Calculated properties

Compound; Symmetry; Case; expt.; Functional; Remark; Heat of formation [eV/atom]
Ca₄ZnCdAs₄ (calcium zinc cadmium arsenide); Cm, monoclinic; -; -; r2SCAN meta-GGA; -; -1.13
HoNiHg; P-62m; -; -; r2SCAN meta-GGA; -; -0.45
Tl₄CdF₆ (thallium cadmium fluoride); R3̄c, rhombohedral; -; -; r2SCAN meta-GGA; -; -2.01
MnGa₂Br₆Cl₂; C2/m, monoclinic; -; -; r2SCAN+U+rVV10; -; -1.10
Sr-Mg compound Sr₂Mg; I4/mmm, tetragonal; -; -; r2SCAN meta-GGA; -; -0.03
NaPbSI; R3m, rhombohedral; -; -; r2SCAN+rVV10; -; -1.02
TeSeO4; Ima2; -; -; MACE-MPA-0 (machine-learned potential); -; -1.07
Y₄C₂I₅; C2/m, monoclinic; -; -; r2SCAN+rVV10; -; -1.26
Ti-Fe-Co compound Ti₂FeCo; P4/mmm, tetragonal; -; -; r2SCAN meta-GGA; -; -0.32
Na₃Pu₂HfSe₆ (sodium plutonium hafnium selenide); C2/m, monoclinic; -; -; r2SCAN+rVV10; -; -1.66
Nb-Co compound NbCo₃; P6₃mc, hexagonal; -; NbCo3 (phase not stated): formation enthalpy = -14.1 kcal/mol (298 K); DFT-LDA; -; -0.17
V4ZrS10; P-3m1; -; -; HSE06 hybrid DFT; doubtful: it includes the strain energy of another functional's geometry; -1.07
Ba₅Nb₂O₉ (barium niobium oxide); P6₃/mmc, hexagonal; -; -; r2SCAN meta-GGA; -; -2.96
Cr-Au compound CrAu₄; I4/m, tetragonal; -; -; r2SCAN meta-GGA; -; -0.08
SrMgCu₂Ge₂ (strontium magnesium copper germanide); P3̄m1, trigonal; -; -; HSE06 hybrid DFT; doubtful: it includes the strain energy of another functional's geometry; -0.34
NbMnB3; Cmcm; no spin; -; r2SCAN meta-GGA; -; -0.54
Sr2CaGa; I-4; -; -; r2SCAN meta-GGA; -; -0.23
Hf-Os-Al compound Hf₂OsAl₃; P6₃/mmc, hexagonal; -; -; optPBE-vdW; -; -0.58
Nb-Mn-Al-Sn compound Nb₄Mn₈AlSn₃; Pm3̄m, cubic; -; -; r2SCAN+rVV10; -; -0.17
Hf2CB; P4/nmm; -; -; LAK; -; -0.72
Sc-V-Ru compound ScV₅Ru₆; Cmmm, orthorhombic; -; -; r2SCAN meta-GGA; -; -0.36
Zr-Al-Ga compound ZrAlGa₂; P4/mmm, tetragonal; -; -; DFT-LDA; doubtful: it includes the strain energy of another functional's geometry; -0.50
Sn5Si3C2; R3m; -; -; HSE06 hybrid DFT; -; 0.64
UMoO6; P21/c; -; formation enthalpy = -1972 kJ/mol (at 298 K, by scanning calorimetry of its decomposition); r2SCAN meta-GGA; -; -2.68